Calculated properties

| compound | space group | system | method | result | measured |
|---|---|---|---|---|---|
| ZnSiN2 | P3m1 | at 3 GPa | GW (G0W0@PBEsol) | computed energy band gap 1.9 eV | - |
| Fe3GaAs | P-6m2 | - | GGA-PBE | computed energy band gap 0.0 eV | - |
| Na2Mg11Ga6 | R-3m | - | r²SCAN | magnetic moment 0.0 μB per atom | - |
| NbMo2 | I4/mmm | - | PET-MAD-S 1.6 (machine-learned potential) | lowest optical-branch frequency at the BZ center (negative for an imaginary mode) 161.3 cm⁻¹ | - |
| Mg3B2N4 | Ibam | - | r²SCAN | theoretical density 1.92 g/cm^3; E_compound − E_competing phases 45 meV atom⁻¹; cohesive energy (E_coh) 5.16 eV/atom | - |
| kotulskite (PdTe) | - | - | r²SCAN | volume per atom 22 Å^3/atom | volume 21.17 Å³/atom (diffraction) |
| Zn2SeTe | P-4m2 | under 4 GPa pressure | GGA-PBEsol | lowest optical-branch frequency at the BZ center (negative for an imaginary mode) 54.36 cm⁻¹; directionally averaged lattice thermal conductivity κL at room temperature 12.40 W m-1 K-1; κph(300 K) perpendicular to the c axis 12.79 W m-1 K-1; lattice thermal conductivity parallel to c (300 K) 11.63 W m-1 K-1; orientation-averaged phonon thermal conductivity at room temperature for isotopically pure material 12.96 W m-1 K-1 | - |
| MoSi2C3 | P3m1 | - | GGA-PBE | density of electronic states g(E) within roughly 0.2 eV on either side of the Fermi level 0.238 states/eV per atom | - |
| CuPdF4 | P21 | - | r2SCANh | volume per atom 12 Å^3/atom | - |
| CuCd2InSe4 | I-42m | - | r2SCAN+rVV10, averaged at 300 K | average effective mass of holes 0.94 m₀ | - |
| CuAu-I GaAlAs2 | - | biaxially strained by +2.4% in the (110) plane | RPBE | computed direct gap Eg,dir 0.530 eV | - |
| LuNbO4 | P2/c | - | r²SCAN | formation energy per atom -3.4 eV/atom | - |
| GdTi3Bi4 | Fmmm | - | r²SCAN | computed energy band gap 0.0 eV | - |
| Co5Ga3 | Cmmm | double counting: fixed, kelvin: 600 | PBEsol+DMFT at 600 K with a fixed double counting, paramagnetic | DMFT spectral gap in the paramagnetic state 0.0 eV; maximum persistent local magnetic moment along one axis in the paramagnetic state (DMFT) 1.7 Bohr magnetons; maximum root-mean-square z component of the instantaneous local moment in DMFT 1.91 Bohr magnetons | - |
| hexagonal La2O3 | P-3m1 | biaxially strained by -1.2% in the (0001) plane | PET-OMat-S (machine-learned potential) | directionally averaged lattice thermal conductivity κL at room temperature 3.364 W m-1 K-1; κph(300 K) perpendicular to the c axis 3.520 W m-1 K-1; lattice thermal conductivity parallel to c (300 K) 3.051 W m-1 K-1; orientation-averaged phonon thermal conductivity at room temperature for isotopically pure material 3.365 W m-1 K-1 | - |
| Sr2ZrTeO6 | R-3 | - | HSE | computed energy band gap 2.8 eV | - |
| ScOI | Pmmn | - | r2SCAN+rVV10 | theoretical density 4.53 g/cm^3; E_compound − E_competing phases 26 meV atom⁻¹; cohesive energy (E_coh) 5.65 eV/atom | - |
| K2HfF6 | Fm-3m | - | HSE | computed minimum direct band gap 9.03 eV; theoretical density 3.70 g/cm^3; E_compound − E_competing phases 82 meV atom⁻¹ | K2HfF6 (C2/c): density 4.76 g/cm³ |
| Si: the Si(001) surface with 1 B, 1 C, 1 Si and 1 H added, structure 46a71d | - | - | PBEsol | E − E_start -0.55 eV | - |
| SrBiO3 | Pnma | - | r²SCAN | theoretical density 7.39 g/cm^3; E_compound − E_competing phases 23 meV atom⁻¹; cohesive energy (E_coh) 4.49 eV/atom; N(EF) 0.19 per eV per atom | - |
| HfNCl | Pmmn | atomically thin sheet, 1-layer | PBE+D3(BJ) | energy of cleavage 0.2 J m⁻² | - |
| BaHI | P4/nmm | - | r2SCAN+rVV10 | theoretical density 5.16 g/cm^3; E_compound − E_competing phases -51 meV atom⁻¹; cohesive energy (E_coh) 3.47 eV/atom | density 4.8 g/cm³ (PbClF type, 298 K) |
| milotaite (PdSbSe) | - | - | r²SCAN | theoretical density 7.82 g/cm^3; E_compound − E_competing phases -71 meV atom⁻¹; cohesive energy (E_coh) 3.50 eV/atom; N(EF) 0.42 per eV per atom | density 8.09 g/cm³ (milotaite, calculated from X-ray cell) |
| Sr2MnRuO6 | P4/mcc | - | r²SCAN | volume per atom 12 Å^3/atom | - |